Computed values

Q: What does HSE06@PBE give for HfZr3O8 [C2/c]?
A: The theoretical E_gap is 6.15 eV.

Task: estimate the HSE06 hybrid DFT result for BaBeTiO4 [#147].
Answer: theoretical E_gap 6.36 eV

Q: What does r²SCAN+U+rVV10 give for Na5CrCl8 [#65]?
A: The theoretical E_gap is 3.05 eV.

Measurements on unstrained RuAl (Pm-3m) find a band gap of 0 eV (metallic, no gap).
Q: What does DFT (PBE) give for B2 ruthenium aluminide (-2% biaxial strain in the (001) plane)?
A: The theoretical E_gap is 0.00 eV.

Q: What does r²SCAN+rVV10 give for ordered Na0.5Li1.5S [#129]?
A: The theoretical E_gap is 3.90 eV.

Q: What does HSE06@PBE give for ordered CdTe0.5Se0.5 [#115]?
A: The theoretical E_gap is 1.23 eV.

Measurements on SrTe (Fm-3m) find a smallest direct gap of 3.6 eV (optical spectroscopy).
Task: estimate the r2SCAN meta-GGA result for rock-salt strontium telluride [#225].
Answer: theoretical E_gap 2.15 eV

Q: What does HSE06 hybrid DFT give for rubidium hexafluorohafnate [#164]?
A: The theoretical E_gap is 9.53 eV.

Measurements on CuAl2 (CuAl2 type, I4/mcm) find a band gap of 0 eV (a metal, no gap).
Q: What does r2SCAN meta-GGA give for copper dialuminide [#123]?
A: The theoretical E_gap is 0.00 eV.

Task: estimate the r2SCAN meta-GGA result for WReAl [#107].
Answer: theoretical E_gap 0.00 eV

Task: estimate the HSE06 hybrid DFT result for a 2D form of SbBiSeTe2 (two layers, parallel, Te over Se).
Answer: theoretical E_gap 0.69 eV

Q: What does HSE06 hybrid DFT give for LiCa2Ta3O10 [#119]?
A: The theoretical E_gap is 3.65 eV.

Task: estimate the G0W0 with spin-orbit coupling result for NaScAs2O7 [#5].
Answer: theoretical E_gap 6.99 eV

Task: estimate the GW (G0W0 from PBE) result for BaMg2Sb2 [#164] (at 3 GPa).
Answer: theoretical E_gap 1.28 eV

Task: estimate the r²SCAN+rVV10 result for ordered Hf0.5Zr0.5Cl3 [#162].
Answer: theoretical E_gap 0.10 eV

In the lab, Mg0.5Zn0.5O (alloy) shows a band gap of 4.5 eV (film, metastable solid solution).
Q: What does HSE06@PBE give for MgZnO2 [P3m1]?
A: The theoretical E_gap is 3.59 eV.

Task: estimate the DFT (PBEsol) result for Hf2Au [#139].
Answer: theoretical E_gap 0.00 eV

Task: estimate the HSE06 hybrid DFT result for MgHgS2 [P-4m2] (-1% biaxial strain in the (001) plane).
Answer: theoretical E_gap 2.10 eV

Q: What does HSE06+D3 give for potassium tribromide [#166]?
A: The theoretical E_gap is 3.07 eV.

Q: What does HSE06 hybrid DFT give for Ba2TiO4 [C2/m]?
A: The theoretical E_gap is 5.32 eV.

Q: What does r²SCAN+rVV10 give for CsAg3S2 [P-3m1]?
A: The theoretical E_gap is 2.25 eV.

Task: estimate the DD-r²SCANH with spin-orbit coupling result for TlY(CO3)2 [#148].
Answer: theoretical E_gap 7.29 eV

Measurements on unstrained GaAs (sphalerite, F-43m) find a band gap of 1.43 eV (at Γ).
Task: estimate the mBJ result for zinc-blende gallium(III) arsenide [#216] (+3% biaxial strain in the (001) plane).
Answer: theoretical E_gap 1.08 eV

As measured, CdIn2Se4 (P-42m) has a band gap of 1.55 eV (photocurrent spectral response in a photoelectrochemical cell).
Task: estimate the DD-r²SCANH with spin-orbit coupling result for α-cadmium indium selenide.
Answer: theoretical E_gap 2.03 eV

Task: estimate the vdW-DF-cx result for TiNbB [#156].
Answer: theoretical E_gap 0.00 eV

Task: estimate the B3PW91 result for ordered Si0.5Ge0.25Sn0.25 [#115] (-0.5% biaxial strain in the (001) plane).
Answer: theoretical E_gap 1.25 eV

In the lab, unstrained C (diamond, Fd-3m) shows a band gap of 5.5 eV (bulk).
Task: estimate the r2SCAN meta-GGA result for carbon [#166] (-2.4% biaxial strain in the (0001) plane).
Answer: theoretical E_gap 0.00 eV

Q: What does HSE06 hybrid DFT give for CsTl2I2Cl [#139]?
A: The theoretical E_gap is 3.26 eV.

Task: estimate the DFT (PBE) result for YbZr3Cu2 [P4/mmm].
Answer: theoretical E_gap 0.00 eV

Task: estimate the r2SCAN meta-GGA result for Pt2HfAl [#194].
Answer: theoretical E_gap 0.00 eV

Task: estimate the HSE06 hybrid DFT result for KLuSnO4 [#62].
Answer: theoretical E_gap 3.75 eV

Task: estimate the HSE06@PBE result for ordered Ga0.5Al0.5N [#156] (+2.4% biaxial strain in the (0001) plane, other dimensions held).
Answer: theoretical E_gap 3.77 eV